Simulation summary

## Al2In2CaSrTe5Se3 [P1]
DFT (LDA) results
remark: doubtful: it includes the strain energy of another functional's geometry
SrCaIn2Al2Te8–SrCaIn2Al2Se8 mixing energy (P422 endmembers as reference): 17.43 meV atom⁻¹

## C16H13FO3S [P-1]
r2SCAN+rVV10 results
atomic volume: 9.7 Å³ per atom

## MgZn3Te4 [I-42m]
r2SCANh results
theoretical smallest direct gap: 2.53 eV
theoretical band gap in the presence of spin-orbit coupling: 2.25 eV
mass per unit volume: 5.09 g/cm^3
energy relative to competing phases: 13 meV atom⁻¹
measured: MgZn3Te4 (alloy, F-43m): band gap 2.4 eV (UV-vis-NIR transmittance)

## Ru4Ta3Mg [I4/mmm]
DFT-r2SCAN results
a-axis resistivity at 300 K: 40 uOhm cm
ρc(300 K): 77 uOhm cm

## wurtz-kesterite ZnAg2SiS4, missing S atom, site 2a at 0.82 0.34 0.72
r2SCAN with HSE06 band edges results
remark: further charges may be stable
zero-phonon line energy E_ZPL for capture of an electron by the defect with charge +2: 1.67 eV
relaxation energy E_rel (electron capture, initial charge +2): 0.53 eV
mean phonon energy ħω for electron capture at q = +2: 35 meV
S (Huang–Rhys, lower bound) for e⁻ capture at q = +2: 15.0
classical barrier for electron capture by multiphonon emission at a center of charge +2: 0.61 eV
emission peak energy for radiative electron capture in charge state +2: 1.14 eV

## Pd12Co4S7 [I-43m], double counting: fixed, bands: pbesol, kelvin: 600
PBEsol+DMFT at 600 K with a fixed double counting, paramagnetic results
maximum single-axis long-lived local moment of the paramagnetic phase from DMFT: 1.66 Bohr magnetons
largest unscreened (instantaneous) local moment along one axis within DMFT: 1.88 Bohr magnetons

## Au5Mg2 [C2/c]
DFT-r2SCAN results
real permittivity ε′ at 633 nm: -20
ε″(633 nm): 10

## Ag3SbSe2S2 [C2], antisite Sb on the Ag sublattice, site 2a at 0 0 0, in the growth that favours it most
r2SCAN+rVV10 with HSE06 band edges results
remark: further charges may be stable; From another starting structure this defect rearranged the whole cell, so a lower form exists, its energies are upper limits, and its levels may be wrong
defect formation energy at the valence band maximum (q = +2): 0.55 eV
defect formation energy at the valence band maximum (q = +1): 1.00 eV
defect formation energy at the valence band maximum (q = 0): 1.43 eV

## SnMgPr [Pnma]
DFT-r2SCAN results
remark: metallic, and in good metals electrons carry most of the heat
Pugh's ratio B/G: 1.58
vl: 4.28 km/s
S-wave velocity VS: 2.51 km/s
mean sound velocity vm: 2.78 km/s
Debye temperature TD: 274 K
theoretical minimum κL: 0.57 W/(m·K)

## PtPdSe4 [Pca2_1], 2 + 2 superlattice
DFT-PBEsol results
atomic volume: 19.3 Å³ per atom

## Cd2GeP4 [Pnma]
DFT-r2SCAN results
average phonon frequency of the Cd atoms: 94 cm^-1
average phonon frequency of the Ge atoms: 193 cm^-1
average phonon frequency of the P atoms: 290 cm^-1

## BiRbSiTe4 [P2_1/m]
r2SCAN+rVV10 results
theoretical smallest direct gap: 0.75 eV
theoretical band gap in the presence of spin-orbit coupling: 0.54 eV

## Sn3HfAu7Mg8Na7Sb2O28 [P1]
a hybrid's calculation of manganese's light (HSE06 ΔSCF on r2SCAN+U's structure, scaled to measurement) results
Mn²⁺ emission energy: 1.64 eV

## Cs4Te2Se3S(1-21) surface [P1]
r2SCAN+rVV10 results
surface energy: 0.32 J m-2

## Ni16Mg9O32 [R3]
r2SCAN+U results
atomic volume: 9.8 Å³ per atom

## Nb2Mg4O9 [P-3c1]
DFT-r2SCAN results
r2SCAN phonon thermal conductivity in the a direction at 300 K from Boltzmann transport theory: 7.43 W/(m·K)
r2SCAN lattice thermal conductivity κL in the b direction at 300 K from the phonon Boltzmann equation: 7.43 W/(m·K)
r2SCAN BTE lattice thermal conductivity along c at 300 K: 7.99 W/(m·K)
cutoff MFP giving half of the total lattice thermal conductivity at 300 K by the BTE with the r2SCAN meta-GGA: 49.0 nm
isotope-pure κph at T = 300 K, averaged over directions (BTE, r2SCAN): 7.68 W/(m·K)
four-phonon (4ph) share of scattering among the phonons responsible for heat transport at 300 K from the Peierls–Boltzmann equation in r2SCAN: 5.0 %